formula & symmetry & case & theory & remark & result & observed \\
\hline
AuPt4Ca5 & No. 123 & (110) face, top layer AuPt4Ca5, then AuPt4Ca5 & DFT (r2SCAN) & - & out-of-plane displacement of outer calcium atoms (positive away from the slab centre) 0.04 angstrom; out-of-plane displacement of outer platinum atoms (positive away from the slab centre) -0.19 angstrom; out-of-plane displacement of outer gold atoms (positive away from the slab centre) -0.24 angstrom & - \\
Nb3PdPt6Au2 & Cm & - & DFT (r2SCAN) & - & calculated density 16.83 g/cm3; DOS at EF 0.48 per eV per atom & - \\
Ag2MnCl6 & P21/c & - & r2SCAN+U & - & magnetic polarization J 0.16 T; degree of spin polarisation at the Fermi energy 65 % & - \\
Zn2BaGe2 & No. 139 & - & DFT (r2SCAN) & - & Ba 5d PDOS at EF (states/eV/Ba atom) 0.13; Zn 3d PDOS at EF (states/eV/Zn atom) 0.007; Ge 4s PDOS at EF (states/eV/Ge atom) 0.013; Ge 4p PDOS at EF (states/eV/Ge atom) 0.20 & - \\
AgCaSb & No. 62 & ε_biax = +1% in the (001) plane & ωB97X & - & onset energy of strong light absorption (abs. coeff. 10/μm) 5.297 eV; 589 nm reflectivity 20.39 %; 589 nm refractive index 2.647; k (589 nm) 0.000; 193 nm refractive index 4.310; k (193 nm) 1.679 & - \\
In2Mg2Ac & No. 139 & - & DFT (r2SCAN) & - & real permittivity ε′ at 633 nm -2.7; Im(ε) at 633 nm 20 & - \\
ScLa4Te5 & No. 166 & - & r2SCAN+rVV10 & metallic, and in good metals electrons carry most of the heat & K/G 2.45; speed of longitudinal sound waves 3.85 km/s; transverse wave speed cT 1.98 km/s; Debye sound velocity vD 2.22 km/s; Debye temperature 208 K; minimum lattice thermal conductivity 0.43 W m-1 K-1 & - \\
SrMnO(BO3) & Pnma & - & r2SCAN+U and HSE06 & - & highest polar LO phonon frequency 1333 cm-1 & - \\
ordered Zn0.5Hg0.5Se0.25Te0.75 & No. 156 & ε_biax = -1.6% in the (10-10) plane & DFT (r2SCAN) & - & volume per atom 30 Å3/atom & - \\
Sn2Nb2Zr3Si & No. 63 & - & DFT (r2SCAN) & - & E_f -0.6 eV/atom & - \\
beta1-V2H & - & - & DFT (r2SCAN) & - & E_f -0.2 eV/atom & - \\
wurtzite CdS & P63mc & - & B3LYP & - & calculated Eg 2.3 eV & band gap = 2.42 eV \\
InPb2NaI6 & No. 146 & - & r2SCAN+rVV10 & - & modulus of the indium nuclear quadrupole coupling e²Qq/h 20.0 MHz; highest In NQR frequency 3.34 MHz & - \\
MgSiTeO6 & No. 163 & (0001) face, top layer a half-occupied layer of Mg, then 3 O, from the bulk band edges & hybrid DFT (HSE06) & - & E_vac − E_CBM 2.5 eV & - \\
V2C(110) covered by Sb(0001) & - & - & r2SCAN+rVV10 & - & W_sep 2.57 J/m2; W_adh (upper limit 2 × metal surface energy) 0.60 J/m2; contact angle θ 0 degrees; interfacial distance 1.29 angstrom & - \\
Sn2Fe3 & No. 166 & ε_biax = -3% in the (0001) plane & PBEsol+DMFT & - & calculated Eg 0.0 eV & - \\
AuS2I & No. 20 & - & r2SCAN+D4 & doubtful & hole effective mass (harmonic mean over directions) 0.729 m0 & - \\
chalcopyrite MgSiP2 & - & - & hybrid DFT (HSE06) & - & high-frequency dielectric constant 7.46; index of refraction 2.73; optical anisotropy Δn 0.042; reflectance R (hν < Eg) 0.215; αel 13.6 Å³ per formula unit & electronic permittivity = 7.423 (single crystal, in the basal plane, ellipsometry) \\
MnWO4 & P2/c & - & r2SCAN+D4 & - & spin moment per Mn atom 4.07 μ_B & ordered moment = 4.42 μB (for Mn) \\
amorphous GeO (atomic ratio Ge:O = 33.3:66.7) & - & Bi at the Ge position (Bi_Ge), averaged over sites & hybrid DFT (HSE06) & this method failed its lab check; a learned potential made the glass & ε(+/0) − Ev 2.11 eV; Ec − ε(+/0) 3.12 eV; ε(0/-) − Ev 2.53 eV; Ec − ε(0/-) 2.70 eV; ε(+/-) − Ev 2.32 eV; Ec − ε(+/-) 2.91 eV & - \\
Sc2BaSe4 & No. 63 & - & hybrid DFT (HSE06) & - & calculated Eg 1.3 eV & - \\
InPd3Ba & No. 74 & - & DFT (r2SCAN) & metallic, and in good metals electrons carry most of the heat & K/G 2.37; speed of longitudinal sound waves 3.57 km/s; transverse wave speed cT 1.86 km/s; Debye sound velocity vD 2.08 km/s; Debye temperature 215 K; minimum lattice thermal conductivity 0.49 W m-1 K-1 & - \\
Gd3GaO & Pm-3m & (110) surface & DFT (r2SCAN) & - & E_surf 1.1 J/m2 & - \\
TaYGe & No. 129 & - & DFT (r2SCAN) & - & volume per atom 21 Å3/atom & - \\
Ta3B & No. 47 & - & DFT (r2SCAN) & - & volume per atom 15 Å3/atom & - \\
ordered Pd3In0.5Al0.5 & No. 123 & - & DFT (r2SCAN) & - & mean Bader charge on palladium atoms -0.44 e; mean Bader charge on indium atoms 0.84 e; mean Bader charge on aluminum atoms 1.77 e & - \\
Pnma Ca2Ge(100) on F-43m AgI(100) & - & - & r2SCAN+rVV10 with HSE06 band edges & - & VBO (film − the substrate) 2.41 eV; CBO (film − the substrate) 0.827 eV & - \\
amorphous Si-Sc-O-N (cation ratio Si:Sc = 80:20, N/(N+O) = 0.22) & - & - & a learned potential & - & mass density (ρ) 2.665 g/cm3; atomic number density 74.905 atoms/nm³; average coordination number of the cations 4.273 & - \\
ordered Mg0.75Cd0.125Zn0.125O & No. 12 & neutral O monovacancy (V_O) (site 3 of 4), 32-atom supercell, referenced to the pure elements & DFT (r2SCAN) & - & formation energy E_f 4.8 eV & - \\
Ca2Pt3GaSi4 & P-4m2 & - & DFT (r2SCAN) & - & density of states at the Fermi level with spin-orbit coupling 0.36 per eV per atom & - \\
Ag2PtBa & No. 160 & - & DFT (r2SCAN) & - & resistivity × MFP, worst axis 40.5 ×10⁻¹⁶ Ω m² & - \\
chalcopyrite AgAlSe2 & I-42d & +2% uniaxial strain along [001], other dimensions held & DFT (PBEsol) & doubtful & average ε∞ 7.421; directionally averaged long-wavelength refractive index 2.724 & unstrained AgAlSe2 (chalcopyrite, I-42d): refractive index = 2.47 \\